DFT results

crystal; symmetry; case; method; remark; result; observed
Sr7HfB6O18; No. 148; Hf-on-Sr antisite (HfSr), lattice site 3a (0 0 0), growth environment most favourable for its incorporation; r²SCAN with HSE06 band edges; -; "defect formation energy ΔHD,q (q = +2, EF = EV) -7.06 eV; defect formation energy ΔHD,q (q = 0, EF = EV) 3.42 eV"; -
CaCu; P63/mmc; -; r²SCAN+rVV10; -; "plasma energy ħω_p 4.66 eV; r.m.s. Fermi speed 6.49 ×10⁵ m/s; product of electrical resistivity ρ and carrier mean free path λ 15.5 ×10⁻¹⁶ Ω m²; ωp,min 4.35 eV; plasma frequency along the direction where it is highest 4.81 eV; resistivity–mean free path product along the best axis 14.7 ×10⁻¹⁶ Ω m²"; -
intermetallic Hf6In2Al; No. 189; -; r²SCAN; -; "reflectance dip wavelength 460 nm; dip reflectance 36 %"; -
cesium bismuth molybdenum selenide (CsBiMoSe5); No. 1; -; r²SCAN; -; "energy relative to competing phases 48 meV/atom; total DOS at the Fermi energy 0.09 per eV per atom"; -
SrTh2H6; Immm; (101) surface; r²SCAN; -; electron work function 2.4 eV; -
I-42d ZnSiAs2(110) on I-42d ZnSnP2(110); -; -; r²SCAN+rVV10; not checked against measurements; "valence-band offset (ZnSiAs2 minus ZnSnP2) 0.15 eV; conduction-band offset (ZnSiAs2 minus ZnSnP2) 0.19 eV"; -
La2Pd4Ge3Bi; No. 115; -; r²SCAN; -; atomic volume 21 Å^3/atom; -
copper oxide (Cu2O); No. 12; -; r²SCAN+U+rVV10; -; "shear elastic modulus 5 GPa; Young's modulus 14 GPa"; Cu2O (Pn-3m): shear modulus 10.3 GPa (single crystal, ultrasonic), Young's modulus 30.1 GPa
rubidium bismuth copper bromide (RbBiCuBr6); No. 1; -; r²SCAN+U+rVV10; -; "Bader partial charge averaged over Rb sites 0.87 e; Bader partial charge averaged over Bi sites 1.53 e; Bader partial charge averaged over Cu sites 0.83 e; Bader partial charge averaged over Br sites -0.54 e"; -
iron gallium silicide (Fe2GaSi); No. 123; -; r²SCAN+DMFT at 600 K with a fixed double counting, paramagnetic; -; "energy gap from paramagnetic DMFT 0.0 eV; DFT+DMFT mass enhancement factor 1.40; Sommerfeld coefficient γ per formula unit from DMFT 9.2 mJ/(mol K²); largest single-axis instantaneous local moment from dynamical mean-field theory 1.60 μB; largest long-lived local moment along one axis in paramagnetic DMFT 0.20 μB"; -
intermetallic Hf5Ru4Ni(101) surface; No. 123; 12.5 Å thick film; HISS; -; calculated band gap 0.0 eV; -
copper molybdenum oxide (CuMoO3); No. 167; -; r²SCAN+U; -; "density ρ 6.42 g/cm^3; energy relative to competing phases 101 meV/atom; total DOS at the Fermi energy 0.27 per eV per atom"; -
CdCu2SiSe4; No. 121; p-type conduction; r²SCAN + SOC; The undoped crystal's own electrons and holes change the coefficient by 10 μV/K or more up to 10¹⁹ per cm³ at 900 K, and the second set's often at heavier doping and lower temperature too. Those values hang on the gap, and on giving electrons and holes the same relaxation time. r2SCAN usually makes a gap too narrow. HSE06 gives these bands a gap of 1.45 eV; "Seebeck coefficient at 600 K and a carrier concentration of 1e+18 cm⁻³ 691 uV/K; Seebeck coefficient at 600 K and a carrier concentration of 1e+19 cm⁻³ 499 uV/K; Seebeck coefficient at 600 K and a carrier concentration of 1e+20 cm⁻³ 308 uV/K; Seebeck coefficient at 600 K and a carrier concentration of 1e+21 cm⁻³ 148 uV/K"; -
LaSrON; No. 51; for T = 300 K; r²SCAN; -; "frequency ω at which the normalized cumulative κL of 100 nm grains reaches 50% 69 1/cm; frequency ω at which the normalized cumulative κL of 100 nm grains reaches 90% 172 1/cm"; -
magnesium aluminum iodide (MgAl2I8); No. 12; -; r²SCAN+rVV10 shifted to the HSE06 gap; -; "static refractive index n(0) 2.00; ε∞ 4.00; refractive index n (λ = 589 nm) 2.07; birefringence Δn at long wavelengths 0.064; Δn at 589 nm 0.074; Abbe coefficient 22"; -
Fe2Pd8Ir; C2/m; -; PBEsol; -; "electronic DOS in a window of about ±0.4 eV centered on the Fermi energy 1.083 states/eV per atom; spin polarization around the Fermi energy -17.71 %; largest atomic spin magnetic moment 3.164 μB"; -
indium tin bismuth telluride (In4SnBi2Te); No. 99; -; r²SCAN+rVV10; -; "energy barrier for interlayer sliding 15.36 meV/Å²; sliding barrier ΔE_slide (larger value if there are two inequivalent gaps) 15.36 meV/Å²"; -
Rb2In2Te6O16; No. 2; substitutional N on the O site (NO), crystallographic site 2i, (x, y, z) = (0.23, 0.57, 0.73); r²SCAN with HSE06 band edges; -; "no-phonon line energy for electron trapping by the defect in charge state 0 2.91 eV; lattice reorganization energy λ (e⁻ capture, initial q = 0) 1.09 eV; average phonon energy ⟨ħω⟩ for electron trapping at a defect of charge 0 48 meV; lower bound on the HR factor for electron capture at charge 0 22.9; classical activation energy for non-radiative electron capture by a centre of charge 0 0.76 eV; free-to-bound emission peak (radiative electron capture, initial q = 0) 1.82 eV"; -
L10 PtV; -; +2% strain along the [001] axis, no transverse cell relaxation; TPSS; -; "electronic DOS in a window of about ±0.2 eV centered on the Fermi energy 0.703 states/eV per atom; mean carrier speed at the Fermi energy 4.617 10⁵ m/s"; -
Sc3BS6; No. 36; -; HSE06; -; "calculated lowest direct bandgap 2.46 eV; calculated energy gap including spin-orbit interaction 2.43 eV"; -
Ag5PO4Se; No. 129; native Ag interstitial (Ag(i)), at the chemical potential limit most favorable to the defect; r²SCAN with HSE06 band edges; -; formation energy with the Fermi level at midgap 0.23 eV; -
intermetallic Mn2Be(211) surface; No. 140; -; r²SCAN; -; electron work function 4.3 eV; -
WRb2OCl5; No. 107; -; r²SCAN+U+rVV10; -; "Rb 4p orbital occupancy per atom 6.0; normalized first moment of the occupied Rb 4p projected density of states about the VBM -9.26 eV; W 5d orbital occupancy per atom 3.6; normalized first moment of the occupied W 5d projected density of states about the VBM -3.86 eV; O 2p orbital occupancy per atom 4.6; normalized first moment of the occupied O 2p projected density of states about the VBM -3.57 eV"; -
RhSbS; No. 198; -; r²SCAN + SOC; The undoped crystal's own electrons and holes change the coefficient by 10 μV/K or more up to 10¹⁸ per cm³ at 900 K, and the second set's often at heavier doping and lower temperature too. Those values hang on the gap, and on giving electrons and holes the same relaxation time. r2SCAN usually makes a gap too narrow. HSE06 gives these bands a gap of 1.43 eV; "intrinsic carrier density at 600 K 1.6e+16 per cm³; intrinsic carrier density at 900 K 8.8e+17 per cm³"; -